DFT results

Within SCAN, YAlO3 [P3m1] is found to have an atomic volume of 12 Å^3/atom. As measured, YAlO3 (P63/mmc) has a volume of 12.34 Å³/atom (diffraction).
ZnCr3Sb3Te [P3m1] was studied in r2SCAN, where its atomic volume equals 23 Å^3/atom.
LiMg2Sn [I4/mmm] was studied in r2SCAN, where its atomic volume equals 21 Å^3/atom.
CuZn [Pmma] was studied in r2SCAN, where its atomic volume equals 12 Å^3/atom. In experiments on CuZn (Pm-3m), the volume is 12.77 Å³/atom (diffraction).
LiCsS [P4/nmm] was studied in r2SCANh, where its atomic volume equals 26 Å^3/atom.
Within r2SCAN+rVV10, Cs2P2S6 [Immm] is found to have an atomic volume of 29 Å^3/atom.
AgTlTe [Pnma] was studied in r2SCAN+rVV10, where its atomic volume equals 28 Å^3/atom. Experiment gives it a volume of 27.44 Å³/atom (diffraction).
CH5PO [P21/m] was studied in r2SCAN+D4, where its atomic volume equals 9 Å^3/atom.
rock-salt MgO (+1.6% uniaxial strain along [001]) was studied in PBEsol, where its atomic volume equals 9 Å^3/atom. Experimentally, unstrained MgO (Fm-3m) has a volume of 9.28 Å³/atom (77 K, diffraction).
bcc Mo was studied in AM05, where its atomic volume equals 15 Å^3/atom. Experimentally, Mo (Im-3m) has a volume of 15.59 Å³/atom (diffraction).
Within PBEsol, LiPN2 [I-42d] (+1% uniaxial strain along [100]) is found to have an atomic volume of 9 Å^3/atom. In experiments on unstrained LiPN2 (I-42d), the volume is 9.31 Å³/atom (diffraction).
Within PBEsol, wurtzite GaN [P63mc] (at 12 GPa) is found to have an atomic volume of 11 Å^3/atom. In the lab, GaN (P63mc) at ambient pressure shows a volume of 11.52 Å³/atom (diffraction).